GW (G0W0@r²SCAN) gives GaIn4N5 (Imm2) a calculated energy band gap of 0.36 eV. When Ga0.2In0.8N (alloy, P63mc) is measured, the band gap is 0.98 eV (film, 10 K, photoluminescence).
r2SCAN predicts that IrRuTaMg (F4̄3m) has a hull distance of 0.0 meV per atom, a cohesion energy of 6.41 eV/atom, a density of 13.67 g cm⁻³ and a formation energy E_f calculated with spin–orbit coupling (SOC) of -0.637 eV/atom.
HSE06 predicts that CuTaGe₂ (P4/nmm) has a heat of formation of -0.21 eV/atom.
r2SCAN gives mullite-type Al₅O₉B (evaluated at temperature T = 300 K) a cubic anharmonic force as a percentage of the harmonic force at classical thermal displacements of 12, a percentage of the inverse lifetime of heat-carrying phonons due to four-phonon collisions of 9 and a coherence contribution to lattice thermal conductivity in percent of 7.
HSE06 with spin–orbit coupling gives Sr4Bi2O (I4/mmm) an electrical conductivity per relaxation time σ/τ of the undoped material at 600 K of 0.00064 ×10¹⁸ per Ω m s and an electrical conductivity per relaxation time σ/τ of the undoped material at 900 K of 0.020 ×10¹⁸ per Ω m s.
HSE06 gives ordered Sn₀.₅Si₀.₅O₂ (P222₁) a calculated energy band gap of 4.76 eV.
r2SCAN predicts that In₃AuSr (I4mm) has a strontium 4d density of states at the Fermi energy per eV per strontium atom of 0.34, a gold 5d density of states at the Fermi energy per eV per gold atom of 0.075, an indium 5s density of states at the Fermi energy per eV per indium atom of 0.059 and an indium 5p density of states at the Fermi energy per eV per indium atom of 0.37.
r2SCAN gives CuNi₂Hf (Pmmn) an ε2^inter(0.5 eV) of 32, an ε2^inter(0.75 eV) of 35, an ε2^inter(1 eV) of 31, an ε2^inter(1.25 eV) of 32, an ε2^inter(1.5 eV) of 24 and an ε2^inter(2 eV) of 22.
r2SCAN predicts that S in place of Si at the interface of C54-TiSi2(311) on Si(111) (1.3×10¹⁴ per cm²) (remark: a lone dopant may differ; an idealized interface; this method failed its lab check) has an n-type SBH of 0.26 eV and a hole barrier height of 0.52 eV.
r2SCAN predicts that CoNiZnAl (P4mm) has an average net Bader charge per Co atom of -1.11 e, an average net Bader charge per Ni atom of -1.01 e, an average net Bader charge per Zn atom of 0.17 e and an average net Bader charge per Al atom of 1.95 e.
r2SCAN predicts that a neutral Mg monovacancy in MgBa₂Si₂O₇ (P4̄2₁m) (at the Mg-rich extreme) has a net moment change of 0.0 μB.
derived from the RPA on the volume (on r²SCAN's orbitals) gives Al₂CaO₄ (P2₁/m) a density (RPA) of 3.598 g cm⁻³. Measurements on Al2CaO4 (P21/c) find a density of 2.98 g/cm³ (printed as relative density).